MACE-MPA-0 (machine-learned potential) predicts that Sr2GaNbO6 (space group I4/m) (remark: without LO-TO splitting) has a top zone-centre optical mode of 762 cm^-1.

r2SCAN gives MgF2 (space group Pbcn) (remark: without LO-TO splitting) a top zone-centre optical mode of 525 cm^-1. When MgF2 (P42/mnm) is measured, the highest zone-centre phonon is 515 cm⁻¹ (polarized Raman scattering at room temperature).

PBEsol gives Mn2FeCo (space group Imm2) (remark: without LO-TO splitting) a top zone-centre optical mode of 322 cm^-1.

PBEsol gives TaRuZnNi (space group Pmmm) (remark: without LO-TO splitting) a top zone-centre optical mode of 259 cm^-1.

PBEsol predicts that Ir₃Cu₄Al₃ (space group P2/m) (remark: without LO-TO splitting) has a top zone-centre optical mode of 372 cm^-1.

r2SCAN predicts that ordered YSc₀.₅In₀.₅N₂ (space group Cmmm) (remark: without LO-TO splitting) has a top zone-centre optical mode of 630 cm^-1.

r2SCAN predicts that CsCl-type NiMn (+1.5% uniaxial strain along [001]) (remark: without LO-TO splitting) has a top zone-centre optical mode of 263 cm^-1.

r2SCAN gives Ba₃Y₂MoO₉ (space group C2/c) (remark: without LO-TO splitting) a top zone-centre optical mode of 782 cm^-1.

SOGGA11 predicts that ZnHOF (space group R3m) (started as R3m) (remark: without LO-TO splitting) has a top zone-centre optical mode of 3843 cm^-1.

PBEsol gives CaSbO2Cl (space group P21/m) (+2% biaxial strain in the (001) plane, other dimensions held) (remark: without LO-TO splitting) a top zone-centre optical mode of 622 cm^-1.

r2SCAN gives Lu₂O₂Te (space group P-3m1) (-0.5% biaxial strain in the (10-10) plane) (remark: without LO-TO splitting) a top zone-centre optical mode of 483 cm^-1.

PET-MAD-S 1.6 (machine-learned potential) gives Cs2HgF5 (space group P4/mmm) (remark: without LO-TO splitting) a top zone-centre optical mode of 437 cm^-1.

PBEsol gives InGa4AlSb6 (space group Cm) (remark: without LO-TO splitting) a top zone-centre optical mode of 298 cm^-1.

B3LYP predicts that Li₅Al₃B₂Te₁₀ (space group P1) (remark: without LO-TO splitting) has a top zone-centre optical mode of 661 cm^-1.

PBEsol gives La2Zn5In3 (space group P-4m2) (remark: without LO-TO splitting) a top zone-centre optical mode of 209 cm^-1.

PBEsol predicts that BaPb3S4 (space group Cmmm) (-0.8% uniaxial strain along [010]) (remark: without LO-TO splitting) has a top zone-centre optical mode of 252 cm^-1.

r2SCAN gives Ba₂Cd₂O₂SeTe (space group P3m1) (remark: without LO-TO splitting) a top zone-centre optical mode of 504 cm^-1.

r2SCAN predicts that La₃BS₆ (space group Cmc2₁) (remark: without LO-TO splitting) has a top zone-centre optical mode of 587 cm^-1.

PBEsol gives MgBeZn₂Te₄ (space group R3m) (-2.4% biaxial strain in the (10-10) plane, other dimensions held) (remark: without LO-TO splitting) a top zone-centre optical mode of 491 cm^-1.

PBEsol predicts that TiNb₅ (space group Cmmm) (at 2.5 GPa) (remark: without LO-TO splitting) has a top zone-centre optical mode of 227 cm^-1.

optB86b-vdW gives Ca₂Pb (space group Fm-3m) (remark: without LO-TO splitting) a top zone-centre optical mode of 169 cm^-1.

r2SCAN predicts that ordered In₀.₈Ga₀.₂P₀.₈As₀.₂ (space group I-4m2) (remark: without LO-TO splitting) has a top zone-centre optical mode of 341 cm^-1.

optB88-vdW gives CsIrSe₂ (space group P6₃/mmc) (remark: without LO-TO splitting) a top zone-centre optical mode of 206 cm^-1.

r2SCAN predicts that CaAl₂O₄ (space group P6₃mc) (remark: without LO-TO splitting) has a top zone-centre optical mode of 1132 cm^-1.